DFT-r2SCAN run on intermetallic Pd3Pt7 [C2/m] finished: elastic modulus c11 = 326 GPa, elastic modulus c12 = 211 GPa, elastic modulus c13 = 183 GPa, elastic modulus c22 = 296 GPa, elastic modulus c23 = 214 GPa, elastic modulus c33 = 323 GPa
PET-OMAD-S (machine-learned potential) run on BeGeSb2 [I-42d] finished: formation energy from the elements = 0.1 eV per atom
r2SCAN+rVV10 with HSE06 band edges run on Cmmm Nb5B6(010) on P63/mmc InGaO3(10-10) (remark: this method failed a lab check: a barrier's change between two metals on one substrate) finished: Schottky barrier Φ_n = 0.234 eV, Schottky barrier Φ_p = 3.06 eV
DFT-r2SCAN run on Zr3Nb2MoN6 [P3m1] finished: formation energy from the elements = -1.4 eV per atom
DFT-HSE06 run on CsPrMnTe3 [Cmcm] (remark: 4f levels left out) finished: calculated lowest direct bandgap = 2.22 eV
r2SCAN+rVV10 run on C13H15Fe2O6PS2 [P-1] finished: calculated electronic band gap = 2.6 eV
DFT-r2SCAN run on LiS2Sb [R-3] finished: shortest Sb–S bond length = 2.40 Å, shortest Li–S bond length = 2.61 Å
r2SCAN+U+rVV10 run on Br4HMn [P-1] finished: total magnetic moment per atom = 0.0 Bohr magnetons per atom
r2SCAN+rVV10 run on Br4HfI2In2 [C2/m] finished: hole effective mass along [010] = 0.71 mₑ, m* of holes at 13° from the a-axis = 1.2 mₑ, hole effective mass m_h* at 13° from the (001) normal = 1.8 mₑ
r2SCAN+U+rVV10 shifted to the HSE06 gap run on CuFeCl4 [P-42c] finished: calculated energy difference ΔE (absorption onset minus band gap) = 0.07 eV, absorption threshold for vertical transitions at α = 10 μm⁻¹ = 2.11 eV, absorption coefficient at 589 nm from direct transitions = 7.6 per μm, ideal solar cell efficiency for a 0.5 μm thick absorber with direct absorption only = 20.5 %
r2SCAN+rVV10 run on FrLi2At3 [Cmcm] finished: calculated lowest direct bandgap = 3.28 eV, calculated E_gap with SO coupling = 2.47 eV, calculated E_g^dir (with SOC) = 2.47 eV
r2SCAN+rVV10 run on a-Hf0.5Ti0.22Zr0.18Si0.1O2 (remark: a learned potential made the glass) finished: density = 6.904 g/cm3, Young's modulus (Y) = 125.051 GPa, mean cationic coordination number ⟨CN⟩ = 6.010, mean bond length ⟨d⟩ = 2.047 Å, ΔE_f = -3.533 eV per atom
r2SCAN+rVV10 run on Ag2Al2Bi2Cl8S3 [P-62c] finished: Pugh's ductility index (B/G) = 2.77, longitudinal acoustic velocity = 3.05 km s⁻¹, transverse elastic wave velocity v_t = 1.51 km s⁻¹, average sound velocity = 1.69 km s⁻¹, characteristic Debye temperature Θ = 169 K, minimum lattice thermal conductivity κ_min = 0.38 W m⁻¹ K⁻¹
DFT-r2SCAN run on Co2Cu [P-3m1] finished: σ_abs/V for a small spherical nanoparticle in water at λ = 400–700 nm = 15 μm²/μm³, σ_abs/V for a small spherical nanoparticle in water at λ = 700–1350 nm = 3.6 μm²/μm³
r2SCAN+rVV10 run on KScBr4 [C2/c] finished: n-type DOS effective mass = 6.7 mₑ, conduction band effective density of states N_c at room temperature = 4.4e+20 cm^-3, energy separation to the next conduction band = 0.00 eV, effective mass (holes) = 2.7 mₑ, m_dh* = 5.4 mₑ, valence-band effective DOS at room temperature = 3.2e+20 cm^-3
DFT-r2SCAN run on zircon-type O4SiZr, neutral vacant Si site, Si-rich finished: net magnetic moment change Δμ = 0.0 μB
DFT-r2SCAN run on Zr2ZnN (zirconium zinc nitride) [Cmcm] finished: resistivity–mean free path product along the worst axis = 36.9 ×10⁻¹⁶ Ω m²
r2SCAN+rVV10 shifted to the HSE06 gap run on C6H10Cl2N2 [P-1] finished: zero-frequency electronic refractive index = 1.75, electronic part of the relative permittivity (ε_el) = 3.05, refractive index n (λ = 589 nm) = 1.79, optical birefringence (λ → ∞) = 0.226, birefringence value (Δn) at λ = 589 nm = 0.249, Abbe no. = 27
DFT-HSE06 run on K2ThS3 (potassium thorium sulfide) [C2/m] finished: calculated lowest direct bandgap = 3.96 eV
r2SCAN+rVV10 run on AgP15 (silver phosphide) [P-1] finished: electron effective mass at 18° from [1−10] = 0.61 mₑ, electron effective mass at 17° from [11−1] = 0.90 mₑ, electron effective mass at 24° from [111] = 1.7 mₑ
DFT-PBEsol run on Cr3GaN [Cmcm] (remark: doubtful) finished: average volume per atom = 11 Å³/atom
DFT-r2SCAN run on AsN3Zn2 [Cmc21] finished: total magnetic moment per atom = 0.0 Bohr magnetons per atom
r2SCAN+rVV10 run on C15H12ClN3O5 [P21] finished: per-atom electron population of the occupied N(2p) states = 2.8, N 2p-band center vs. VBM (occupied states) = -6.86 eV, per-atom electron population of the occupied Cl(3p) states = 5.1, Cl 3p-band center vs. VBM (occupied states) = -3.77 eV
DFT-r2SCAN run on SrAgZn2Al [Imm2] finished: elastic shear modulus = 24.2 GPa, Young's modulus (Y) = 63.9 GPa, Poisson ratio (ν) = 0.32, density = 5.56 g/cm3, inverse volume compressibility = 58.7 GPa, elastic anisotropy (universal index) = 0.79
MACE-MPA-0 (machine-learned potential) run on intermetallic Sc2CuGa3 [Pmm2] finished: average volume per atom = 17 Å³/atom
DFT-r2SCAN run on η-Fe5Si3 finished: per-atom electron population of the occupied Fe(3d) states = 6.9, barycentre of the filled part of the Fe 3d band referenced to the Fermi energy = -2.57 eV, per-atom electron population of the occupied Si(3p) states = 3.1, barycentre of the filled part of the Si 3p band referenced to the Fermi energy = -4.75 eV
DFT-r2SCAN run on Pd0.81Si0.14Cu0.05 metallic glass (remark: a learned potential made the glass) finished: Kubo-Greenwood dc resistivity at room temperature = 82.2 μΩ-cm
DFT-r2SCAN run on Na2RhO3 [C2/m] finished: mean Bader effective charge Q_B of Na = 0.86 e, mean Bader effective charge Q_B of Rh = 1.54 e, mean Bader effective charge Q_B of O = -1.09 e
DFT-HSE06 run on zinc-blende AlP [F-43m], Si-on-P substitution finished: ε(+/0) − E_v = 0.23 eV, E_c − ε(+/0) = 2.06 eV, ε(0/-) − E_v = 0.80 eV, E_c − ε(0/-) = 1.49 eV
DFT-HSE06 run on cubic BaZrO3 [Pm-3m] finished: calculated lowest direct bandgap = 4.97 eV, calculated E_gap with SO coupling = 4.66 eV [expt.: smallest direct gap 4.89 eV (cubic perovskite, UV-visible transmittance), band gap 5.3 eV (cubic perovskite)]
r2SCAN + SOC run on luzonite-type As4GaIn3 [P-43m] (remark: The undoped crystal's own electrons and holes change the coefficient by 10 μV/K or more up to 10¹⁸ per cm³ at 300 K, up to 10¹⁹ at 600 K and up to 10¹⁹ at 900 K, and the second set's often at heavier doping and lower temperature too. Those values, of which some even have their sign reversed, hang on the gap, and on giving electrons and holes the same relaxation time. r2SCAN usually makes a gap too narrow. HSE06 gives these bands a gap of 0.48 eV) finished: undoped electrical conductivity over relaxation time at room temperature = 0.037 ×10¹⁸ per Ω m s, undoped electrical conductivity over relaxation time at 600 K = 0.41 ×10¹⁸ per Ω m s, undoped electrical conductivity over relaxation time at 900 K = 1.1 ×10¹⁸ per Ω m s
DFT-r2SCAN run on intermetallic MgIr2Al2 [P4/mbm] finished: shortest Ir–Al bond length = 2.53 Å, shortest Mg–Al bond length = 2.82 Å